First-principles data

Crystal & Space group & System & observed & Theory & Remark & Result \\
\hline
Y2Co3 & Immm & - & - & r²SCAN & - & states at the Fermi level 0.53 per eV per atom \\
BaCaCuO3 & C2/m & (11-1) surface, ending in Ca over 2 O, from the bulk band edges & - & r²SCAN & - & surface ionization energy 3.43 eV \\
Mg2NF & I41/amd & nitrogen vacancy (V_N) & - & HSE06 & further charges may be stable & transition level above valence band (+3/+2) 0.64 eV; transition level below conduction band (+3/+2) 2.96 eV; transition level above valence band (+2/+1) 1.11 eV; transition level below conduction band (+2/+1) 2.49 eV; transition level above valence band (+1/0) 3.56 eV; transition level below conduction band (+1/0) 0.04 eV \\
LuWN3 & Pm & - & - & EV93 & - & theoretical smallest direct gap 0.871 eV \\
WTe2 (001)/Mg3Nb6O11 (0001) & - & - & - & r²SCAN+rVV10 & - & shortest distance across 2.73 Å; interface dipole 1.28 eV \\
MgTa2N4 & Cmcm & - & - & r²SCAN & - & mean Bader basin volume (Mg) 5.1 Å³; mean Bader basin volume (Ta) 9.7 Å³; mean Bader basin volume (N) 13.3 Å³ \\
La2HfN2Te2 & I4/mmm & - & - & r²SCAN & - & distance to the next valence band 0.00 eV \\
BeGeN2 & I-42d & Dy on Ge's site, in equilibrium with the phases into which the crystal would decompose & - & r²SCAN with HSE06 band edges & further charges may be stable & formation energy with Fermi level in mid gap 3.64 eV \\
nickel phosphate (Ni3(PO4)2) & P21/c & - & - & r²SCAN+U & - & bulk modulus 91 GPa \\
PbSnZnSe3 & I4mm & at 4 gigapascals & - & HSE06 & - & theoretical band gap 0.00 eV \\
RbSnCl2F & P21/m & - & - & r²SCAN+rVV10 & - & hole mass (along b) 0.83 m_e; hole mass (at 12° from [10−1]) 2.5 m_e; hole mass (at 13° from [101]) 8.1 m_e \\
Ba2Pd12Sn7 & P-3 & - & - & r²SCAN & - & field gradient Vzz (Ba) 0.10 ×10²¹ V/m²; field gradient's asymmetry (Ba) 0.00; quadrupole coupling size (Ba) 0.546 MHz; highest NQR line (Ba) 0.273 MHz \\
VAg2Au8 & P-1 & - & - & r²SCAN & - & sizes of spin moments (with spin-orbit coupling, V) 2.41 μB \\
boron nitride (BN) & P63/mmc & - & BN (hexagonal (h-BN), P63/mmc): smallest direct gap = 6.45 eV (film, doped, 300 K, photocurrent excitation spectroscopy) & HSE06 & - & theoretical least direct gap 5.42 eV \\
Hf2PdAu6 & C2/m & - & - & r²SCAN & - & theoretical band gap 0.00 eV \\
ZnPt(CN)4 & P42/mcm & - & - & r²SCAN & - & mean phonon frequency (Zn) 191 cm-1; mean phonon frequency (Pt) 131 cm-1; mean phonon frequency (C) 741 cm-1; mean phonon frequency (N) 571 cm-1 \\
CsCuS4 & P212121 & at 300 K & - & r²SCAN+rVV10 & - & lattice thermal conductivity within one 100 nm grain (a) 1.2 W/(m K); lattice thermal conductivity within one 100 nm grain (b) 0.45 W/(m K); lattice thermal conductivity within one 100 nm grain (c) 0.41 W/(m K) \\
Ni5GaAl2 & Cmmm & - & - & r²SCAN & - & formation energy -0.50 eV per atom \\
aluminum vanadate (AlVO4) & C2/m & aluminum self-interstitial (Al_i), Δμ at the growth limit of lowest defect ΔH_f & - & r²SCAN with HSE06 band edges & - & formation energy with Fermi level in mid gap 1.95 eV \\
Ag2Cu2F7 & C2/m & - & - & HSE06 & - & theoretical least direct gap 0.30 eV \\
ordered MgSnAs0.5P1.5 & C2 & - & - & r²SCAN+rVV10 & - & distance to the next valence band 0.04 eV \\
zinc-blende InP & F-43m & P on In's site next to Se on P's site & - & r²SCAN & - & transition level above valence band (+2/+1) 0.05 eV \\
LaZnPO & P4/nmm & - & - & r²SCAN & - & quadrupole coupling size (Zn) 1.18 MHz; highest NQR line (Zn) 0.355 MHz; field gradient Vzz (P) -1.11 ×10²¹ V/m²; field gradient's asymmetry (P) 0.00; field gradient Vzz (O) 0.76 ×10²¹ V/m²; field gradient's asymmetry (O) 0.00 \\
CuAg2Au & P4mm & - & - & r²SCAN & - & electrons per atom (filled shells, Cu 3d) 9.8; band centre from the Fermi level (filled shells, Cu 3d) -2.52 eV; electrons per atom (filled shells, Ag 4d) 9.9; band centre from the Fermi level (filled shells, Ag 4d) -4.83 eV; electrons per atom (filled shells, Au 5d) 9.8; band centre from the Fermi level (filled shells, Au 5d) -4.65 eV \\